| compound | symmetry | system | theory | remark | result | observed |
|---|---|---|---|---|---|---|
| Tl₂CdSnSe₄ | I4̄2m | - | r2SCAN+D4 | - | calculated band-gap energy 1.1 eV | band gap 1.39 eV (optical) |
| RbNa2P | Pmmn | - | r2SCAN+rVV10 | - | shear elastic modulus 10 GPa; modulus of elasticity in tension 25 GPa | - |
| RbU(BO3)2 | R-3 | - | r2SCAN+U | - | U-site μ_spin magnitude (incl. SOC) 0.83 μ_B | - |
| In₄Sn | C2/m | Pb substitutional on Sn (Pb_Sn), 1 out of 6 | vdW-DF3-opt1 | - | electronic DOS in a window of about ±0.4 eV centered on the Fermi energy 0.480 states/eV per atom | - |
| Mn3CoRh2As3 | Amm2 | - | r²SCAN | - | magnetic moment at the Co site -0.96 μ_B; magnetic moment at the Rh site -0.06 μ_B | - |
| Rh₆InGa₅ | Cmmm | - | r²SCAN | - | CIELAB lightness L* 74; redness (a*) -4; b* value 0.00; C* 4 | - |
| Hf₂Pt₃ | I4/mmm | - | PET-OMat-S (machine-learned potential) | - | formation energy per atom -1.1 eV per atom | - |
| Ni₆Sn₂B | Fm3̄m | - | r²SCAN | - | formation energy per atom -0.2 eV per atom | - |
| GeSb₄S₇ | P2₁/m | - | r2SCAN+rVV10 | - | nearest-neighbour bond length d(Ge–S) 2.42 Å; nearest-neighbour bond length d(Sb–S) 2.46 Å | - |
| K₂NpI₂Cl₄ | I4/mmm | - | r2SCAN+U | - | total magnetic moment per atom 0.0 μB/atom | - |
| MnVF₅ | Immm | - | r2SCAN + SOC | - | mL(V) with spins along the c direction -0.046 μ_B | - |
| Fe₂Ni₃Cd₂ | I4/mmm | - | a learned potential, on a structure that the potential relaxed and DFT didn't | - | volume after relaxation with a machine-learning interatomic potential instead of DFT 13.68 Å³/atom; MLIP formation energy (MLIP-relaxed structure, no DFT relaxation) 0.000 eV per atom; energy relative to competing phases from a machine-learning potential, on a geometry optimized with the potential but not with DFT 70 meV per atom | - |
| CsHF | C2/m | - | GGA-PBEsol | - | minimum optical phonon frequency ω_min at the Γ point (imaginary modes negative) 36.39 1/cm; direction-averaged optical dielectric constant 2.211; direction-averaged n(0) 1.487 | - |
| AlGaNb₂O₈ | Cm | - | GGA-PBEsol | - | static relative permittivity 14 | - |
| palladium(111) on top of lithium phosphate (010) | - | - | r2SCAN+rVV10 | this method failed a lab check: a work of adhesion's change between two substrates | ideal work of separation 0.75 J/m^2; work of adhesion (lesser of the work of separation and twice the metal surface energy) 0.75 J/m^2; equilibrium wetting angle θeq 127 deg | - |
| CsTiSnBr6 | C2 | - | HSE | - | calculated minimum direct energy gap 2.51 eV; calculated Eg (with SOC) 2.50 eV | - |